DFT results

DFT (r2SCAN) predicts that BaCu2S2 (I41/amd) (-3% biaxial strain in the (001) plane, other dimensions held) has a lowest optical-branch frequency at the BZ center (negative for an imaginary mode) of 21.13 1/cm, a one-third of the trace of the high-frequency dielectric tensor of 5.681 and a n$_{avg}$ (long-wavelength limit, mean over directions) of 2.384.

AM05 predicts that Ca2Mg3Zn (R-3m) has a density of states N(E) averaged over approximately E$_{F}$ ± 0.2 eV of 0.670 states/eV per atom.

DFT (r2SCAN) predicts that the (11-20) surface of RuRh2Pd (R-3m) (8.0 Å film) has a surface formation energy of 2.49 J/m².

r2SCAN+rVV10 predicts that C17H22O5S (P1) has an electron band mass of 42.00 m₀.

DFT (r2SCAN) predicts that Ca3BiO6 (R-3) has a phonon free energy at 50 K of 52 meV atom⁻¹, a phonon free energy at 100 K of 51 meV atom⁻¹, a phonon free energy at 200 K of 40 meV atom⁻¹, a phonon free energy at 298 K of 20 meV atom⁻¹, a phonon free energy at 600 K of -79 meV atom⁻¹ and a phonon free energy at 1000 K of -267 meV atom⁻¹.

DFT (r2SCAN) predicts that Zr8Co2Ru (C2/m) has a stiffness coefficient c$_{46}$ of 5.1 GPa.

DFT (r2SCAN) predicts that a neutral O vacancy in YSc3O6 (P21/m) (site 2e at 0.47 0.25 0.1, O-rich) has a defect formation energy of 6.65 eV.

DFT (r2SCAN) gives Co$_{7}$Ge$_{3}$ (C2/m, #12) a N(E$_{F}$) of 0.51 per eV per atom.

Experiment gives SiSe2 (Ibam) a volume of 28.28 Å³/atom (diffraction). DFT (r2SCAN) predicts that orthorhombic SiSe$_{2}$ has a mean atomic volume of 30.6 Å3/atom.

DFT (r2SCAN) predicts that ThZr$_{2}$F$_{12}$ (C2/m, #12) has a hole mass 13° off the ab-plane normal of 7.5 m₀ and a m$_{h}$* (13° from a) of 48 m₀.

r2SCAN+rVV10 shifted to the HSE06 gap gives Tl$_{2}$SrNpS$_{4}$ (P2/m, #10) a calculated optical absorption onset relative to E$_{g}$ of 0.74 eV, an energy at which direct absorption first reaches 10 per micrometre of 3.08 eV, an α$_{direct}$ at λ = 589 nm of 1.0 per μm and a theoretical maximum power conversion efficiency of a 0.5 μm thick solar cell from direct absorption of 12.3 %.

DFT (r2SCAN) gives HfNiAuAl (P$\bar{3}$m1, #164) a closest Hf–Ni contact distance of 2.52 Å, a closest Ni–Al contact distance of 2.53 Å and a closest Au–Al contact distance of 2.59 Å.

r2SCAN+rVV10 gives SrZrBi$_{2}$ (R$\bar{3}$m, #166) a modulus of elasticity in shear of 29.3 GPa, a Young's modulus of 74.1 GPa, a negative ratio of transverse to axial strain of 0.26, a D$_{calc}$ of 7.82 g cm⁻³, a bulk modulus (K) of 52.2 GPa and a Ranganathan–Ostoja-Starzewski anisotropy index of 2.0.

SCAN predicts that Ga$_{2}$AsSb (P4/nmm, #129) (remark: doubtful) has a density of states N(E) averaged over approximately E$_{F}$ ± 0.2 eV of 0.292 states/eV per atom.

r2SCAN+rVV10 gives C$_{3}$H$_{6}$IN$_{3}$S$_{2}$ (C2/c, #15) an electron occupation of the 3p subshell per sulfur atom of 3.8, a centre of gravity of the occupied S 3p states with respect to the top of the valence band of -3.14 eV, an electron occupation of the 5p subshell per iodine atom of 5.7 and a centre of gravity of the occupied I 5p states with respect to the top of the valence band of -0.37 eV.

hybrid DFT (HSE06) gives Y$_{3}$Ta$_{2}$N$_{5}$O$_{2}$ (I4/mmm, #139) (under 15 GPa pressure) a length of lattice vector a of 3.926 Å, a c of 19.31 Å, a D$_{calc}$ of 8.153 g cm⁻³, an average distance from each atom to its closest neighbor of 2.070 Å, a shortest center-to-vertex distance in the N coordination polyhedron of 1.939 Å and a longest N–X distance (X = first-shell neighbor) of 1.970 Å.